r2SCAN+rVV10 run on NaSrAs (P-62m) finished: S_vib(50 K) = 12.9 J/(mol K), S_vib(100 K) = 42.0 J/(mol K), S_vib(200 K) = 85.5 J/(mol K), S_vib(298 K) = 113.7 J/(mol K), S_vib(600 K) = 165.0 J/(mol K), S_vib(1000 K) = 203.1 J/(mol K)
r2SCAN+U run on Ba2CoSi2O7 (P-421m) finished: S_vib(50 K) = 23 J/(mol K), S_vib(100 K) = 74 J/(mol K), S_vib(200 K) = 172 J/(mol K), S_vib(298 K) = 250 J/(mol K), S_vib(600 K) = 421 J/(mol K), S_vib(1000 K) = 564 J/(mol K)
r2SCAN meta-GGA run on PdAlCr4S8 (I-4m2) finished: S_vib(50 K) = 21 J/(mol K), S_vib(100 K) = 83 J/(mol K), S_vib(200 K) = 224 J/(mol K), S_vib(298 K) = 337 J/(mol K), S_vib(600 K) = 564 J/(mol K), S_vib(1000 K) = 739 J/(mol K)
r2SCAN+rVV10 run on beta-InSe (P63/mmc) finished: S_vib(50 K) = 14.4 J/(mol K), S_vib(100 K) = 34.4 J/(mol K), S_vib(200 K) = 63.2 J/(mol K), S_vib(298 K) = 82.0 J/(mol K), S_vib(600 K) = 116.0 J/(mol K), S_vib(1000 K) = 141.4 J/(mol K) [experiment: standard entropy = 82.2 J/(mol K) (298.15 K, adiabatic calorimetry)]
r2SCAN meta-GGA run on BiGa2S4 (P4/nnc) finished: S_vib(50 K) = 30.8 J/(mol K), S_vib(100 K) = 79.8 J/(mol K), S_vib(200 K) = 162.4 J/(mol K), S_vib(298 K) = 222.6 J/(mol K), S_vib(600 K) = 338.8 J/(mol K), S_vib(1000 K) = 426.3 J/(mol K)
r2SCAN meta-GGA run on Bi2Ti4O11 (C2/c) finished: S_vib(50 K) = 32 J/(mol K), S_vib(100 K) = 97 J/(mol K), S_vib(200 K) = 233 J/(mol K), S_vib(298 K) = 350 J/(mol K), S_vib(600 K) = 607 J/(mol K), S_vib(1000 K) = 813 J/(mol K)
r2SCAN+rVV10 run on MgAl2TeSe3 (P1) finished: S_vib(50 K) = 32.2 J/(mol K), S_vib(100 K) = 84.0 J/(mol K), S_vib(200 K) = 168.7 J/(mol K), S_vib(298 K) = 229.6 J/(mol K), S_vib(600 K) = 345.1 J/(mol K), S_vib(1000 K) = 433.3 J/(mol K)
r2SCAN meta-GGA run on MgRh2IrO6 (R3) finished: S_vib(50 K) = 6 J/(mol K), S_vib(100 K) = 29 J/(mol K), S_vib(200 K) = 94 J/(mol K), S_vib(298 K) = 157 J/(mol K), S_vib(600 K) = 303 J/(mol K), S_vib(1000 K) = 424 J/(mol K)
r2SCAN+rVV10 run on Ca6Se5 (C2/m) finished: S_vib(50 K) = 36 J/(mol K), S_vib(100 K) = 130 J/(mol K), S_vib(200 K) = 283 J/(mol K), S_vib(298 K) = 385 J/(mol K), S_vib(600 K) = 572 J/(mol K), S_vib(1000 K) = 711 J/(mol K)
r2SCAN meta-GGA run on BaNpO4(OH)·H2O (P-1) finished: S_vib(50 K) = 25 J/(mol K), S_vib(100 K) = 74 J/(mol K), S_vib(200 K) = 158 J/(mol K), S_vib(298 K) = 226 J/(mol K), S_vib(600 K) = 370 J/(mol K), S_vib(1000 K) = 488 J/(mol K)
r2SCAN+U run on SrMn4O8 (C2/m) finished: S_vib(50 K) = 14 J/(mol K), S_vib(100 K) = 49 J/(mol K), S_vib(200 K) = 135 J/(mol K), S_vib(298 K) = 218 J/(mol K), S_vib(600 K) = 410 J/(mol K), S_vib(1000 K) = 567 J/(mol K)
r2SCAN+rVV10 run on AuSeO3 (P-1) finished: S_vib(50 K) = 20.0 J/(mol K), S_vib(100 K) = 45.5 J/(mol K), S_vib(200 K) = 88.5 J/(mol K), S_vib(298 K) = 123.0 J/(mol K), S_vib(600 K) = 197.5 J/(mol K), S_vib(1000 K) = 258.0 J/(mol K)
r2SCAN+rVV10 run on CaAl2Si2-type BaMg2As2 finished: S_vib(50 K) = 17.5 J/(mol K), S_vib(100 K) = 57.5 J/(mol K), S_vib(200 K) = 123.5 J/(mol K), S_vib(298 K) = 169.0 J/(mol K), S_vib(600 K) = 253.5 J/(mol K), S_vib(1000 K) = 316.5 J/(mol K)
r2SCAN meta-GGA run on α-La2W2O9 finished: S_vib(50 K) = 26 J/(mol K), S_vib(100 K) = 83 J/(mol K), S_vib(200 K) = 194 J/(mol K), S_vib(298 K) = 283 J/(mol K), S_vib(600 K) = 477 J/(mol K), S_vib(1000 K) = 634 J/(mol K) [experiment: standard entropy = 255 J/(mol K)]
r2SCAN meta-GGA run on caesium magnesium phosphate (CsMgPO4) (P21/c) finished: S_vib(50 K) = 28.0 J/(mol K), S_vib(100 K) = 64.4 J/(mol K), S_vib(200 K) = 121.1 J/(mol K), S_vib(298 K) = 165.2 J/(mol K), S_vib(600 K) = 262.5 J/(mol K), S_vib(1000 K) = 344.4 J/(mol K)
r2SCAN+rVV10 run on Ca2SnBr6 (P-31m) finished: S_vib(50 K) = 81.0 J/(mol K), S_vib(100 K) = 183.6 J/(mol K), S_vib(200 K) = 320.4 J/(mol K), S_vib(298 K) = 405.9 J/(mol K), S_vib(600 K) = 560.7 J/(mol K), S_vib(1000 K) = 675.0 J/(mol K)
r2SCAN+rVV10 run on Sr2OI2 (Ibam) finished: S_vib(50 K) = 43.0 J/(mol K), S_vib(100 K) = 96.0 J/(mol K), S_vib(200 K) = 165.5 J/(mol K), S_vib(298 K) = 211.0 J/(mol K), S_vib(600 K) = 295.5 J/(mol K), S_vib(1000 K) = 358.5 J/(mol K)
r2SCAN+rVV10 run on RbLiLa2Se4 (Cmcm) finished: S_vib(50 K) = 49.6 J/(mol K), S_vib(100 K) = 130.4 J/(mol K), S_vib(200 K) = 244.8 J/(mol K), S_vib(298 K) = 318.4 J/(mol K), S_vib(600 K) = 454.4 J/(mol K), S_vib(1000 K) = 555.2 J/(mol K)
r2SCAN+rVV10 run on AgIrCl6 (C2) finished: S_vib(50 K) = 45.6 J/(mol K), S_vib(100 K) = 108.0 J/(mol K), S_vib(200 K) = 210.4 J/(mol K), S_vib(298 K) = 281.6 J/(mol K), S_vib(600 K) = 415.2 J/(mol K), S_vib(1000 K) = 516.0 J/(mol K)
r2SCAN meta-GGA run on Cu2CdGeTe2S2 (C2) finished: S_vib(50 K) = 47.2 J/(mol K), S_vib(100 K) = 119.2 J/(mol K), S_vib(200 K) = 227.2 J/(mol K), S_vib(298 K) = 300.8 J/(mol K), S_vib(600 K) = 435.2 J/(mol K), S_vib(1000 K) = 536.8 J/(mol K)
r2SCAN meta-GGA run on MgAs2 (I4122) finished: S_vib(50 K) = 11.4 J/(mol K), S_vib(100 K) = 33.3 J/(mol K), S_vib(200 K) = 71.7 J/(mol K), S_vib(298 K) = 98.4 J/(mol K), S_vib(600 K) = 148.8 J/(mol K), S_vib(1000 K) = 186.6 J/(mol K)
r2SCAN meta-GGA run on Rb2ScSi4O10F (I4/m) finished: S_vib(50 K) = 32 J/(mol K), S_vib(100 K) = 101 J/(mol K), S_vib(200 K) = 234 J/(mol K), S_vib(298 K) = 344 J/(mol K), S_vib(600 K) = 592 J/(mol K), S_vib(1000 K) = 801 J/(mol K)
r2SCAN meta-GGA run on Sr2Cu(BO3)2 (C2/m) finished: S_vib(50 K) = 15 J/(mol K), S_vib(100 K) = 58 J/(mol K), S_vib(200 K) = 143 J/(mol K), S_vib(298 K) = 211 J/(mol K), S_vib(600 K) = 362 J/(mol K), S_vib(1000 K) = 490 J/(mol K)
r2SCAN meta-GGA run on CuCrTeO6 (P42nm) finished: S_vib(50 K) = 5.4 J/(mol K), S_vib(100 K) = 27.9 J/(mol K), S_vib(200 K) = 90.9 J/(mol K), S_vib(298 K) = 149.4 J/(mol K), S_vib(600 K) = 281.7 J/(mol K), S_vib(1000 K) = 390.6 J/(mol K)